composition	unit cell volume (experimental) [Å³]
MgTe (P63mc, Z = 2, diffraction)	132
Li2O (Fm-3m, 12 atoms per cell, diffraction)	98.55
TiPdSi (Pnma, Z = 4, quoted from experiment)	176.7
Cs2CrF6 (K2PtCl6 type, Fm-3m, 36 atoms per cell)	733.9
C4H3NO2 (C2221, 80 atoms per cell, 294 K, diffraction)	786.2
Ti6Si2B (P-62m, Z = 1, diffraction)	133.7
LuVO4 (zircon, I41/amd, 24 atoms per cell, 298 K, powder XRD Rietveld)	307.3
RbTlO2 (α-NaFeO2 type, R-3m, hexagonal axes, 12 atoms per cell)	198
CsVMo2O8 (P-3m1, 12 atoms per cell, diffraction)	221.4
CoSb3 (Im-3, 32 atoms per cell)	738.4
N2H10CuC4O4Cl2 (C2/c, Z = 4, 120 K, diffraction)	930.1
Yb2V2O7 (cubic, Fd-3m, 88 atoms per cell)	980.5
Fe2P3(HO3)3 (P63/m, Z = 2, single crystal, single-crystal X-ray diffraction)	410.5
ZnFe2O4 (spinel, Fd-3m, 56 atoms per cell)	601.6
Nd2CuO4 (I4/mmm, 14 atoms per cell, X-ray powder diffraction)	189
Nb3Ga (Cr3Ga type, Pm-3n, 8 atoms per cell)	139.1
PbC4O4 (SrADC type, tetragonal, I41/amd, 36 atoms per cell, 300 K, X-ray diffraction)	547.8
SrSmCuS3 (Pnma, 24 atoms per cell, polycrystal, powder X-ray diffraction)	539.4
Cd4SiSe6 (Cc, 44 atoms per cell, diffraction)	1137
Lu3Ru2Ge3 (Cmcm, 32 atoms per cell, single crystal, single-crystal X-ray diffraction)	605.6
MnPtSb (F-43m, 12 atoms per cell, single crystal)	238.3
C21H19N3O4 (P1, 47 atoms per cell, 113 K, diffraction)	452.1
K6MnSe4 (P63mc, 22 atoms per cell, diffraction)	719.3
Zr3Si2 (U3Si2 type, P4/mbm, 10 atoms per cell)	186.3
PbTe (rocksalt, Fm-3m, Z = 4, single crystal, 293 K, single-crystal x-ray diffraction)	269.9
LaNi5 (P6/mmm, Z = 1)	86.8
CdS (hexagonal, P63mc, Z = 2, 300 K)	99.47
H5C5N2Cl (P21/c, 52 atoms per cell, 100 K, diffraction)	540.1
CaHg2 (AlB2 type, P6/mmm, 3 atoms per cell)	73.9
YbS (Fm-3m, Z = 4)	183
CaCrSi4O10 (P4/ncc, 64 atoms per cell, powder X-ray diffraction)	821.8
Eu2Ge3Au (Fmmm, 48 atoms per cell, 293 K, diffraction)	1147